With r²SCAN, we obtain for SrScNi10 (Pmmm) an absolute value of the nuclear quadrupole coupling constant of scandium of 20.4 MHz and a maximum scandium nuclear quadrupole resonance (NQR) frequency of 4.36 MHz.
With GGA-PBEsol, we obtain for CoNiGe4 (R-3m) (at 5 GPa) a min. optical phonon freq. at Γ (imag. as negative) of 78.60 1/cm.
Calculations on a ScSb(100) [Fm-3m]/Ca4P2O(001) [I4/mmm] junction with r²SCAN+rVV10 yield a shortest film–substrate distance of 2.62 Å and an interface dipole Δ of 1.19 eV.
Calculations on Zr2Ag2Al(0001) surface (P-3m1) with r²SCAN yield a specific surface energy of 0.77 J m-2.
Calculations on La12Ni6Al (Im-3) with r²SCAN yield a D(E_F) of 0.95 per eV per atom.
Calculations on KHSO3 (P-1) (on the lattice of KHSeO3) with GGA-PBEsol yield an average electron effective mass of 1.43 m_e.
Calculations on Ti3InC2 MAX phase with r²SCAN yield a bulk elastic modulus of 161 GPa.
Calculations on Ti7Se12 (P-1) with r²SCAN yield a magnetic moment of 0.00 Bohr magnetons per atom.
With r²SCAN, we obtain for MnAu5 (Amm2) (remark: not the ground state) a magnetic moment of 0.76 Bohr magnetons per atom.
With r²SCAN with HSE06 band edges, we obtain for a Cl antisite on the O site in DyMoO4Cl (C2/m) (site 8j at 0.2 0.31 0.15, in the growth that favours it most) a defect formation energy of the +1 charge state for E_F at the valence band edge of -0.87 eV and a defect formation energy of the 0 charge state for E_F at the valence band edge of 1.54 eV.
With r²SCAN, we obtain for Al7PAs6 (R3m) (+1% biaxial strain in the (0001) plane) a theoretical band gap E_g of 1.75 eV.
Calculations on Pd3Bi (I4/mmm) with r²SCAN yield a plasma frequency of 4.80 eV, an rms electron group velocity at E_F of 6.71 ×10⁵ m/s, a product of resistivity and mean free path of 15.2 ×10⁻¹⁶ Ω m², a lowest free-carrier plasma energy of 4.25 eV, a largest principal value of ω_p of 5.74 eV and a product of resistivity and electron mean free path along the most favourable axis of 11.3 ×10⁻¹⁶ Ω m².
Calculations on TiPt2S3Se3 (P3m1) with TM (remark: doubtful: it includes the strain energy of another functional's geometry) yield a formation enthalpy of -0.67 eV atom⁻¹.
With rev-vdW-DF2, we obtain for LiBrF4 (I-4) a formation enthalpy of -1.70 eV atom⁻¹.
Calculations on Y3VO6 (R-3) with HSE (remark: the magnetic order is undecided) yield a magnetic moment of 0.20 Bohr magnetons per atom.
Calculations on YbCu4Al8 (I4/mmm) with r²SCAN yield an unscreened free-carrier plasma energy ħω_p of 4.37 eV, a lowest unscreened intraband plasma energy over electric-field directions of 4.17 eV, a position of the lowest plasmon resonance of 16.35 eV, a −ε_1/ε_2 at 633 nm of 0.10, a solar absorptance of an opaque sample of 33 % and a visible transmittance T_vis at a film thickness of 10 nm of 12 %.
With r²SCAN, we obtain for LaScRuO6 (P312) (remark: has imaginary modes) a min. phonon freq. (imag. as negative) of -16 1/cm.
Calculations on Ca2Pt4AuSi3 (P-4m2) with r²SCAN yield a volume-normalised absorption cross-section of a small spherical particle in water over 400–700 nm of 25 μm²/μm³ and a volume-normalised absorption cross-section of a small spherical particle in water over 700–1350 nm of 5.7 μm²/μm³.
Calculations on Mg3ZnS4 (P-43m) with r²SCAN yield a vibrational Helmholtz free energy at 50 K of 44 meV per atom, a vibrational Helmholtz free energy at 100 K of 42 meV per atom, a vibrational Helmholtz free energy at 200 K of 29 meV per atom, a vibrational Helmholtz free energy at 298 K of 6 meV per atom, a vibrational Helmholtz free energy at 600 K of -104 meV per atom and a vibrational Helmholtz free energy at 1000 K of -308 meV per atom.
Calculations on K2NpF8 (I4/mmm) with r²SCAN+U yield a magnetic moment of 0.09 Bohr magnetons per atom.
Calculations on AlB3Sb4 (R3m) with SCAN+rVV10 yield a volume per atom of 20.6 Å3/atom.
With r²SCAN, we obtain for KNO3 (R3m) an average volume of potassium atoms by Bader partitioning of 19.7 Å³, an average volume of nitrogen atoms by Bader partitioning of 6.2 Å³ and an average volume of oxygen atoms by Bader partitioning of 16.5 Å³.
With r²SCAN, we obtain for VW3C4 (Fmm2) a mean W–neighbor distance (6 nearest neighbors) of 2.183 Å.
Calculations on MnNiF6 (R-3) with MACE-MPA-0 (machine-learned potential) yield a bulk elastic modulus of 33 GPa.
Calculations on a Li-for-Mg substitution in spinel magnesium orthogermanate (in the growth that favours it most) with r²SCAN with HSE06 band edges (remark: further charges may be stable) yield a defect formation energy of the 0 charge state for E_F at the valence band edge of 1.69 eV and a defect formation energy of the -1 charge state for E_F at the valence band edge of 3.33 eV.
With r²SCAN, we obtain for IrTi4Al5 (P4/mmm) a c33 of 178.7 GPa, a c44 of 123.5 GPa, a ν (Hill average) of 0.241, a polycrystalline longitudinal sound velocity of 6.700 km/s, an aggregate shear-wave velocity V_S of 3.913 km/s and a θ_D^el of 516.4 K.
With r²SCAN+rVV10 shifted to the HSE06 gap, we obtain for Si3PH9 (P21/c) a static refractive index n(0) of 1.81, an electronic contribution to the dielectric constant of 3.29, a n(589 nm) of 1.86, an optical birefringence (λ → ∞) of 0.054, an optical anisotropy Δn (589 nm) of 0.060 and an Abbe number of 26.
Calculations on MgLaNi2Ga2 (P-3m1) with r²SCAN yield a D(E) averaged from about 0.2 eV below to about 0.2 eV above E_F of 0.570 states/eV per atom, a direction-averaged Drude plasma frequency of 4.270 eV, a ħω_p,ab of 4.752 eV, an unscreened plasma frequency along c of 3.086 eV, a product of resistivity and electron mean free path, averaged over directions of 14.31 10⁻¹⁶ Ω m² and a basal-plane resistivity scaling figure of merit (ρ_0λ) of 12.57 10⁻¹⁶ Ω m².
With HSE, we obtain for ScCr2S4 (Imma) a theoretical band gap E_g of 0.00 eV.
With r²SCAN, we obtain for CuMnSnS4 (Imma) a Cu root mean square displacement (1D RMSD) at 298 K of 0.111 Å, a Mn root mean square displacement (1D RMSD) at 298 K of 0.093 Å, a Sn root mean square displacement (1D RMSD) at 298 K of 0.091 Å and a S root mean square displacement (1D RMSD) at 298 K of 0.092 Å.
Calculations on K6NbTlAs4 (Pnma) with r²SCAN+rVV10 yield a volume per atom of 30.7 Å3/atom. As measured, it has a volume of 31.54 Å³/atom (293 K, diffraction).
Calculations on bismuth thiobromide (BiSBr) (Pnma) with r²SCAN+rVV10 shifted to the HSE06 gap yield a static refractive index n(0) of 2.72, an electronic contribution to the dielectric constant of 7.38, a n(589 nm) of 2.97, an optical birefringence (λ → ∞) of 0.101, an optical anisotropy Δn (589 nm) of 0.107 and an absorption threshold for vertical transitions at α = 1 μm⁻¹ of 2.73 eV.